First-principles data

Compound  Space group  System  Method  Remark  Result  experiment
Mn2CrSbN  #123  -  r²SCAN + SOC  -  orbital moments (spins along a, Sb) 0.001 μB  -
MnP2O6  #15  -  r²SCAN+U and HSE06  -  static dielectric constant 6.3  -
Ti6V6N11  C2/m  -  DFT (r2SCAN)  the magnetic order is undecided  magnetic moment 0.08 μB per atom  -
AlZnAg  #156  -  DFT (r2SCAN)  -  plasma frequency 6.39 eV; rms Fermi velocity 10.0 ×10⁵ m/s; resistivity times mean free path 13.2 ×10⁻¹⁶ Ω m²; lowest plasma frequency 6.00 eV; highest plasma frequency 6.57 eV; resistivity times mean free path along best axis 12.2 ×10⁻¹⁶ Ω m²  -
(01-18) Hf4BN3 surface  #166  -  DFT (r2SCAN)  -  work function 2.89 eV  -
(101) In3SbS6 surface  #11  terminated by a half layer of Sb, with 3 S beneath  r²SCAN+rVV10  -  surface energy 0.28 J/m²  -
NbMo4PtAl2  Pm  -  DFT (r2SCAN)  -  lattice constant a 4.896 Å; lattice constant b 4.932 Å; lattice constant c 5.141 Å; density 9.708 g/cm³; mean distance to the nearest neighbour 2.543 Å; β of the conventional cell 90.11 °  -
CuAl2-type Fe2B  -  dilute oxygen replacing boron (O_B)  DFT (r2SCAN)  -  heat of solution at saturation 3.86 eV; change of volume 3.5 Å³ per solute atom; solute moment 0.3 μB  -
delta-SnAu  #194  +1% biaxial strain in the (0001) plane  DFT-PBEsol  -  volume 22.8 Å³ per atom  unstrained SnAu (P63/mmc): volume = 22.35 Å³/atom (diffraction)
In3Pt12Ti  #123  -  DFT (r2SCAN)  metallic, and in good metals electrons carry most of the heat  bulk over shear modulus 2.96; longitudinal sound speed 4.29 km/s; transverse sound speed 2.07 km/s; mean sound speed 2.33 km/s; Debye temperature 276 K; minimum lattice thermal conductivity 0.74 W/(m K)  -
ordered Sr0.5Ca0.5CdSn  #156  -  PET-OMAD-S (machine-learned potential)  -  lowest optical phonon at the zone centre (negative if imaginary) 71.69 cm⁻¹  -
Li2ZrN2  P-3m1  at 300 K  DFT (r2SCAN)  -  median free path (heat carriers) 33 nm; median speed (heat carriers) 4.6 km/s; median lifetime (heat carriers) 6.4 ps  -
AuSrBaP  #216  -  r²SCAN + SOC  The undoped crystal's own electrons and holes change the coefficient by 10 μV/K or more up to 10¹⁹ per cm³ at 900 K, and the second set's often at heavier doping and lower temperature too. Those values hang on the gap, and on giving electrons and holes the same relaxation time. r2SCAN usually makes a gap too narrow. HSE06 gives these bands a gap of 0.91 eV  undoped Seebeck coefficient with scattering by density of states (600 K) -494 μV/K; undoped Seebeck coefficient with scattering by density of states (900 K) -344 μV/K  -
P63/mmc PtSb(10-10) on Pnma GeS(100)  -  -  r²SCAN+rVV10  this method failed a lab check: work of separation  work of separation 0.42 J/m²  -
Sn2P  #63  -  DFT (r2SCAN)  -  elastic constant (C11) 118 GPa; elastic constant (C12) 64.6 GPa; elastic constant (C13) 4.2 GPa; elastic constant (C22) 102 GPa; elastic constant (C23) 12.1 GPa; elastic constant (C33) 137 GPa  -
InMnSc2  #123  -  DFT (r2SCAN)  -  interband ε2 (3 eV) 13; interband ε2 (5 eV) 7.8  -